At the GGA-PBEsol level, B3 beryllium monosulfide ([110] axis strained uniaxially by -0.5%) shows an atomic volume of 14.1 Å^3/atom.
At the optB86b-vdW level, CaZn2Sb2 in P-3m1 (-1% biaxial strain in the (0001) plane) shows an atomic volume of 25.1 Å^3/atom. As measured, unstrained CaZn2Sb2 (P-3m1) has a volume of 25.50 Å³/atom (diffraction).